1. Y4P3S (Pm-3m): DFT (LDA) cell volume per atom 21.0 Å³/atom
2. AlB2-type zirconium boride (#191): DFT-PBEsol cell volume per atom 10.1 Å³/atom; vs observed: volume = 10.18 Å³/atom (diffraction)
3. layered Li2MnO3 (#12): PBE+U cell volume per atom 8.6 Å³/atom; vs observed: volume = 8.32 Å³/atom (diffraction)
4. rhombohedral Au4HgTl2 (#166): DFT-PBEsol cell volume per atom 21.5 Å³/atom
5. tetragonal KCaBi (#129): HSEsol cell volume per atom 39.8 Å³/atom
6. Cs2Pb2Si4O11 (P1): DFT (r2SCAN) cell volume per atom 17.5 Å³/atom
7. trigonal SrRu2O6 (#162): DFT (r2SCAN) cell volume per atom 13.8 Å³/atom
8. tetragonal ScMgAg (#129), spin-unpolarized: DFT (r2SCAN) cell volume per atom 20.7 Å³/atom
9. L10 TiHg (P4/mmm): DFT-PBEsol cell volume per atom 17.9 Å³/atom; vs observed: volume = 18.29 Å³/atom (diffraction)
10. rhombohedral sodium hydrogen fluoride (#166): DFT (LDA) cell volume per atom 11.0 Å³/atom; vs observed: volume = 11.98 Å³/atom (diffraction)
11. zinc(II) oxide, uniaxial strain ε = -1% along [0001]: LDA+U cell volume per atom 11.4 Å³/atom; vs observed: unstrained ZnO (P63mc): volume = 11.90 Å³/atom (293 K, diffraction)
12. tetragonal TiTaCN (#123): MACE-MPA-0 (machine-learned potential) cell volume per atom 10.3 Å³/atom
13. monoclinic lithium aluminum tetrafluoride (#14): DFT (r2SCAN) cell volume per atom 9.7 Å³/atom
14. LuPtAs (P63/mmc): DFT-PBE cell volume per atom 19.7 Å³/atom
15. wurtzite cadmium(II) selenide (#186): DFT-PBE cell volume per atom 30.1 Å³/atom; vs observed: volume = 28.05 Å³/atom (diffraction)
16. MgCoSi (Cmcm): DFT (r2SCAN) cell volume per atom 13.1 Å³/atom